Q: What does r2SCAN meta-GGA give for MgZnGa2 in P4/mmm, no. 123?
A: The imaginary part of the dielectric constant due to interband transitions at 3 eV is 7.6 and the imaginary part of the dielectric constant due to interband transitions at 5 eV is 1.9.

Task: estimate the r2SCAN+U result for MnV2TeO7 in P-1, no. 2.
Answer: elastic stiffness C44 20.7 GPa, elastic stiffness C55 24.7 GPa, elastic stiffness C66 58.1 GPa, elastic stiffness C14 -0.9 GPa, elastic stiffness C15 1.5 GPa and elastic stiffness C16 1.1 GPa

Task: estimate the r2SCAN meta-GGA result for Nb3Ge2 in P4/mbm, no. 127.
Answer: electrical resistivity at 300 K 64.4 μΩ·cm

Task: estimate the r2SCAN+rVV10 result for Tl2HgCl4 in Pbam, no. 55.
Answer: ΔE(VB1–VB2) 0.16 eV

Q: What does DFT (PBEsol) give for WV2C2 in R-3m, no. 166?
A: The formation energy is -0.31 eV/atom.

Task: estimate the r2SCAN meta-GGA result for Ni7Cu3 in C2/m, no. 12.
Answer: ρλ along the worst axis 10.1 ×10⁻¹⁶ Ω m² and spin polarization of the current 53 %

Task: estimate the r2SCAN meta-GGA result for Ir6Sn5B2 in P-62m, no. 189.
Answer: net magnetization 0.00 μB per atom

Task: estimate the r2SCAN+U result for MgW2O6 in Pmn21, no. 31.
Answer: avg. Bader charge (Mg) 1.77 e, avg. Bader charge (W) 2.91 e and avg. Bader charge (O) -1.26 e

Task: estimate the r2SCAN meta-GGA result for Rb2BaThS4 in P2/m, no. 10 (on the lattice of Rb2BaThSe4).
Answer: lowest zone-center optical phonon frequency (negative if imaginary) 26.04 cm⁻¹, mean electronic dielectric constant ε∞ 3.886 and n_avg (long-wavelength limit, mean over directions) 1.971

Task: estimate the r2SCAN with HSE06 band edges result for the point defect V_O in Ge2SiO6 in C2/c, no. 15 (site 8f at 0.25 0.05 0.71, in the growth that favours it most) (remark: further charges may be stable).
Answer: E_f(q = +2, EF = E_VBM) -2.85 eV and E_f(q = 0, EF = E_VBM) 0.36 eV

Q: What does r2SCAN+U give for ZnV7O17 in C2, no. 5?
A: The density is 3.18 g/cm3 and the energy relative to competing phases is 16 meV/atom.

Task: estimate the DFT (PBEsol) result for SrSbAsO6 in P312, no. 149.
Answer: static k value 9.8

Task: estimate the r2SCAN meta-GGA result for V2FeCo in P4/mmm, no. 123.
Answer: formation energy -0.07 eV/atom

Q: What does AM05 give for Ba6MgPbO2 in Fm-3m, no. 225 (+1% biaxial strain in the (001) plane)?
A: The electronic DOS in a window of about ±0.2 eV centered on the Fermi energy is 0.978 states/eV per atom.

Q: What does DFT (PBEsol) give for BaAg8 in Imm2, no. 44?
A: The lowest zone-center optical phonon frequency is 24 cm⁻¹, the frequency of the highest optical mode at q = 0 neglecting LO–TO splitting is 200 cm⁻¹ and the in-phase vibration frequency of Ba and its periodic replicas is 56 cm⁻¹.

Task: estimate the HSE06 hybrid DFT result for a nearest-neighbor Ga_Al–Zr_Al pair in 2H-AlN (remark: another spin is within 0.1 eV).
Answer: total magnetisation (charge state -1) 0 μ_B

Q: What does r2SCAN meta-GGA give for Y2MgCu2 in P4/mbm, no. 127?
A: The ρλ along the worst axis is 12.3 ×10⁻¹⁶ Ω m².

In the lab, Ti2O3 (R-3c) shows a Debye temperature of 674 K (calorimetric, specific heat).
Q: What does HSEsol give for corundum-type Ti2O3?
A: The θD is 696 K.

Task: estimate the r2SCAN+U result for Sr5Cr3O12F in P63.
Answer: net magnetization 0.14 μB per atom

Task: estimate the r2SCAN with HSE06 band edges result for the Cu/H-terminated diamond (110) contact (remark: this method failed its lab check).
Answer: Ec − EF at the interface 4.89 eV and EF − Ev at the interface 0.41 eV

Task: estimate the r2SCAN+U result for Mg14ZnFeO16 in Pmmm.
Answer: average electron effective mass 0.41 m0

Q: What does r2SCAN+rVV10 give for Rb2SrHgCl6 in P21/c?
A: The calculated min. direct gap (incl. SOC) is 3.63 eV.

Task: estimate the r2SCAN+SOC result for Ba3Fe2IrO9 in P-3m1, no. 164.
Answer: MCA constant 0.96 MJ/m³ and magnetocrystalline anisotropy (MCA) 0.39 meV per magnetic atom

Task: estimate the r2SCAN meta-GGA result for TiV4Ga in Cmmm, no. 65.
Answer: average Bader volume of Ti 12.0 Å3, average Bader volume of V 14.0 Å3 and average Bader volume of Ga 19.1 Å3